Measurements on Cu6Sn5 (C2/c) yield a bulk modulus of 84.4 GPa. By experiment, one obtains for GaP (F-43m) a bulk modulus of 88.7 GPa.